Computed values

With r²SCAN+rVV10, we obtain for InSe3Tl2 in C2/c, no. 15 an interband ε2 (0.5 eV) of 23, an interband ε2 (0.75 eV) of 8.8, an interband ε2 (1 eV) of 4.8, an interband ε2 (1.25 eV) of 3.8, an interband ε2 (1.5 eV) of 6.0 and an interband ε2 (2 eV) of 13.
With r2SCAN, we obtain for Sc2CoSi2 in C2/m a rms displacement at 298 K (Sc, a) of 0.073 Å, a rms displacement at 298 K (Sc, b) of 0.074 Å, a rms displacement at 298 K (Sc, c) of 0.071 Å, a rms displacement at 298 K (Co, a) of 0.070 Å, a rms displacement at 298 K (Co, b) of 0.065 Å and a rms displacement at 298 K (Co, c) of 0.074 Å.
With r²SCAN with spin–orbit coupling, we obtain for Ge2MgSe3 in Immm, no. 71 (remark: The undoped crystal's own electrons and holes change the coefficient by 10 μV/K or more up to 10¹⁹ per cm³ at 900 K, and the second set's often at heavier doping and lower temperature too. Those values hang on the gap, and on giving electrons and holes the same relaxation time. r2SCAN usually makes a gap too narrow. HSE06 gives these bands a gap of 0.88 eV) a undoped conductivity over relaxation time (600 K) of 0.015 ×10¹⁸ per Ω m s and a undoped conductivity over relaxation time (900 K) of 0.27 ×10¹⁸ per Ω m s.
Calculations on La2MgO2Se2 in P-4m2, no. 115 (evaluated at temperature T = 300 K) with r2SCAN yield a lattice thermal conductivity (a) of 9.1 W/(m K), a lattice thermal conductivity (b) of 9.1 W/(m K) and a lattice thermal conductivity (c) of 2.7 W/(m K).
Calculations on the 119Sn Mössbauer resonance in GeS4Sn2 in P21/c, no. 14 with r²SCAN+rVV10 yield a mean isomer shift against CaSnO3 or SnO2 of 3.58 mm/s.
Calculations on Sr3LaRhO6 in R-3c with r2SCAN yield a rms displacement at 298 K (Sr, c) of 0.078 Å, a rms displacement at 298 K (Sr, perpendicular to c) of 0.079 Å, a rms displacement at 298 K (La, c) of 0.059 Å, a rms displacement at 298 K (La, perpendicular to c) of 0.077 Å, a rms displacement at 298 K (Rh, c) of 0.055 Å and a rms displacement at 298 K (Rh, perpendicular to c) of 0.061 Å.
With HSE06, we obtain for Ag on Zn's site next to Al on Zn's site in zinc-blende ZnS in F-43m (remark: shallow levels aren't counted) a highest stable charge of 1 e and a lowest stable charge of 0 e.
With r2SCAN, we obtain for CuO2Sr in Cmcm, no. 63 a largest spin moment within a sphere of 0.50 μB.
With r²SCAN+rVV10, we obtain for CaCsInS3 in Cmcm, no. 63 a hole mass (along a) of 0.58 m_e, a hole mass (along b) of 6.9 m_e and a hole mass (along c) of 38 m_e.
Calculations on Co2Ge2Ni in Pmma, no. 51 with r2SCAN yield a bulk modulus of 191 GPa.
Calculations on LaRb3S6Sm2 in C2/m, no. 12 with r²SCAN+rVV10 yield a volume of 28.9 Å³/atom.
With optB88-vdW, we obtain for HgNa2Se2 in I4/mmm, no. 139 ((001) in-plane biaxial strain of -1.6%) a calculated band gap of 0.98 eV.
Calculations on C24H20BrNO3 in P1, no. 1 with r²SCAN+rVV10 shifted to the HSE06 gap yield a refractive index at 589 nm (at 10° from b) of 1.70, a refractive index at 589 nm (at 26° from a) of 1.81 and a refractive index at 589 nm (at 27° from c) of 1.84.
With r²SCAN+U, we obtain for the (110) surface plane of perovskite potassium nickel trifluoride (terminated by a half layer of F over KNiF, from the bulk band edges) a surface ionization energy of 8.21 eV.
In the lab, CaCu3Ti4O12 (Im-3) shows a highest zone-centre phonon of 761 cm⁻¹ (powder, Raman scattering at room temperature). With harmonic phonons (r²SCAN+U, with PBEsol+U's Born charges), we obtain for CCTO in Im-3, no. 204 (element: Cu) a lowest optical phonon at Γ (negative if imaginary) by r2SCAN+U of 109 cm⁻¹, a highest phonon at Γ without the LO shift by r2SCAN+U of 738 cm⁻¹, a lowest phonon among the waves that double the cell (negative if imaginary) by r2SCAN+U of 111 cm⁻¹, a most imaginary phonon (negative, or 0 if there is none) by r2SCAN+U of 0 cm⁻¹, a top of the phonon spectrum by r2SCAN+U of 769 cm⁻¹ and a mean phonon frequency by r2SCAN+U of 360 cm⁻¹.
Calculations on AcBaN4Np in I4mm, no. 107 with r2SCAN yield an energy above hull of 58 meV/atom, a cohesive energy of 5.38 eV/atom, a density of 8.88 g/cm³ and a formation energy with spin-orbit coupling of -1.272 eV/atom.
Experimentally, In2O3 (cubic, Ia-3) has a cohesive energy of 2152 kJ/mol (atomization energy at 0 K) and a density of 7.18 g/cm³ (298 K). With r2SCAN, we obtain for indium(III) oxide in R3m, no. 160 an energy above hull of 109 meV/atom, a cohesive energy of 4.41 eV/atom and a density of 6.87 g/cm³.
Calculations on a neutral Mg vacancy in Mg2C3 in C2/m (Mg-rich) with r2SCAN yield a unrelaxed formation energy of 3.99 eV.
With r²SCAN+rVV10, we obtain for Pm-3n Nb3Pt(100) on P4/mmm CoPt(001) a work of separation of 5.04 J/m², a shortest distance across of 2.69 Å and a contact potential of -0.861 eV.
As measured, ZnMn2O4 (I41/amd) has a density of 5.18 g/cm³ (hetaerolite, tetragonal, specific gravity of mineral). With r²SCAN+U, we obtain for spinel zinc manganite an energy above hull of 0.0 meV/atom and a density of 5.24 g/cm³.
With r2SCAN, we obtain for Co2HfMn in P4/mmm, no. 123 a site moments (Hf) of -0.31 μB, a site moments (Mn) of 3.51 μB and a site moments (Co) of 1.22 μB.
With r2SCAN, we obtain for the (001) surface plane of BNTi2 in Cmcm, no. 63 (terminated by BNTi2 over BNTi2) a tensile surface stress averaged over directions of 2.2 N/m.
Calculations on a random alloy of Ba2Y0.75Tm0.25RuO6 in Fm-3m with r2SCAN yield a mixing energy of 0.2 meV/atom, an interaction parameter of 0.010 eV per shared site, a net spin moment without 4f moments of 0.00 μB/atom, a density of 6.66 g/cm³ and a volume above Vegard's law of -0.1 %.
With r2SCAN, we obtain for CsNaMoO4·2H2O in P212121, no. 19 a distance to the next valence band of 0.00 eV.